First-principles data

r2SCAN predicts that YZrCo2Al (space group Imm2, no. 44) has a spontaneous magnetization of 0.14 T and a spin polarization of the density of states at the Fermi level of -5 %. HSE06 gives Cu2ScAlSe4 (space group I-42m, no. 121) a calculated direct band gap of 2.432 eV. r2SCAN gives Mg2V2O7 (space group P-1) (-1.5% biaxial strain in the (001) plane) an atomic volume of 11.9 A^3/atom. Experimentally, unstrained Mg2V2O7 (P-1) has a volume of 12.13 Å³/atom (diffraction). r²SCAN+rVV10 predicts that C9H16O5Si2 (space group C2/c) has a mean Bader charge on hydrogen atoms of 0.05 e, a mean Bader charge on silicon atoms of 3.23 e, a mean Bader charge on carbon atoms of 0.01 e and a mean Bader charge on oxygen atoms of -1.47 e. r2SCAN predicts that BaZn2InSn (space group P4/nmm, no. 129) has a mean Bader charge on barium atoms of 1.24 e, a mean Bader charge on zinc atoms of -0.17 e, a mean Bader charge on indium atoms of -0.21 e and a mean Bader charge on tin atoms of -0.68 e. r²SCAN+rVV10 predicts that a cubic Co(111)/tetragonal TiAlN2(001) [rock salt (100)] stack has a work of separation (WoS) of 3.23 J/m2, a shortest interatomic distance across the interface of 2.06 Å and a contact potential across the interface of 3.63 eV. r2SCAN predicts that the (10-11) surface of V2GaC (space group P63/mmc) (ending in half a plane of C over Ga) has a work function φ of 4.52 eV. PBEsol gives Co7Sn (space group Fm-3m, no. 225) (uniaxial [110] strain of +1.6%) a N(E) within ~0.2 eV of EF of 1.325 states/eV per atom, a DOS spin polarization near EF of -67.86 %, a maximum local spin moment of 1.684 μ_B, a MAE (positive for easy axis) of -0.004 meV/atom, a MCA energy density (+ easy axis, − easy plane) of -0.052 MJ/m³ and an orbital part of the moment on the most strongly magnetic element of 0.073 μ_B. SCAN gives tetragonal SrHfO3 (space group I4/mcm, no. 140) a calculated widest DOS gap near the Fermi level EF of 4.580 eV and a calculated energy of the lowest unoccupied state relative to the highest occupied state of 4.580 eV. In the lab, SrHfO3 (cubic perovskite, Pm-3m) shows a band gap of 6.1 eV. PET-OMat-S (machine-learned potential) predicts that CuZn2Ga (space group P63/mmc, no. 194) has a minimum optical phonon frequency ω_min at the Γ point (imaginary modes negative) of 38.93 cm^-1. r²SCAN+rVV10 with HSE06 band edges predicts that the orthorhombic ZnSiN2(010)/rhombohedral TeO3(01-12) interface has a valence band step from TeO3 to ZnSiN2 of 1.05 eV and a conduction band step from TeO3 to ZnSiN2 of 2.78 eV. r2SCAN gives K6PaO6 (space group R-3, no. 148) a hole effective density of states (Nv) at 300 K of 1.7e+21 cm⁻³, an energy offset ΔE to the next same-spin valence band of 0.00 eV and a magnitude of the VBM offset between spin channels of 0.25 eV. r²SCAN+D4 gives Bi2OSe2 (space group P4/nmm) an atomic volume of 24.0 A^3/atom. r2SCAN predicts that Sr2PtZn3 (space group Fmmm) has a resistivity × MFP, worst axis of 29.7 ×10⁻¹⁶ Ω m². HSE06 gives CsRbPdS2 (space group Imm2, no. 44) a calculated band gap of 2.21 eV. HSE06 predicts that La2AsTe (space group P4/mmm, no. 123) has a N(E) within ~0.2 eV of EF of 0.304 states/eV per atom and an average Fermi velocity of 8.330 10⁵ m/s. r2SCAN gives Pd8AuZn2 (space group C2/m, no. 12) an unscreened free-carrier plasma energy ħω_p of 4.18 eV, a minimum unscreened plasma energy over polarizations of 3.91 eV, a −ε′/ε″ (633 nm) of 0.54, a fraction of incident sunlight absorbed by an opaque specimen of 32 %, a T_lum (film thickness 10 nm) of 26 % and a spectral width of the hyperbolic regime of 0.00 eV. r2SCAN gives Ta6Cr3Fe3C2 (space group Imm2, no. 44) a DOS at the Fermi level of 0.37 per eV per atom. HSE06 predicts that Ca2Cu5Co4AuGe4O24 (space group P222) has a calculated Eg (direct) of 1.80 eV and a volumetric mass density of 6.75 g/cm3. r2SCAN gives Cs2Mg5Sn3 (space group I4/mmm, no. 139) a tin 5s density of states at the Fermi energy per eV per tin atom of 0.006 and a tin 5p density of states at the Fermi energy per eV per tin atom of 0.67. B3LYP predicts that C6H23N3NiO7Se (space group P-1) (on the lattice of C6H23N3NiO7S) has a maximum local spin moment of 1.669 μ_B. r²SCAN+U predicts that YbFe4Cm3O12 (space group Pm) has an E_form of -2.69 eV per atom. a hybrid's calculation of manganese's light (HSE06 ΔSCF on r²SCAN+U's structure, scaled to measurement) predicts that Sr4CdO5 (space group R-3m, no. 166) has a Mn²⁺ emission energy of 1.899 eV. PBEsol gives V2Sn (space group I4/mmm, no. 139) a bulk modulus B of 162 GPa.